Computed values

half-Heusler BiPtLu in F-43m; DFT (PBE); longitudinal speed of sound: 3.37 km/s; transverse speed of sound: 1.77 km/s; Debye temperature: 202 K; vs expt.: Debye temperature = 190 K (cubic half-Heusler, calorimetric, specific heat)
diamond-cubic Ge in Fd-3m; revPBE; longitudinal speed of sound: 4.82 km/s; transverse speed of sound: 3.00 km/s; Debye temperature: 337 K; vs expt.: longitudinal speed of sound = 5.18 km/s (293 K), transverse speed of sound = 3.18 km/s (298 K, quasi-isotropic), Debye temperature = 378 K (diamond)
haydeeite (Cu3MgO6H6Cl2); vdW-DF3-opt2; longitudinal speed of sound: 4.98 km/s; transverse speed of sound: 2.83 km/s; Debye temperature: 420 K
α-Zr in P63/mmc; vdW-DF-cx; longitudinal speed of sound: 4.63 km/s; transverse speed of sound: 2.22 km/s; Debye temperature: 262 K; vs expt.: longitudinal speed of sound = 4650 m/s, or 4.65 km/s (hexagonal, 298 K), transverse speed of sound = 2.3 km/s, Debye temperature = 290 K (calorimetric, limit T to 0 K)
Si38.4B4.3O5.7N51.6 glass; r2SCAN+rVV10 (remark: a learned potential made the glass); longitudinal speed of sound: 9.74 km/s; transverse speed of sound: 5.64 km/s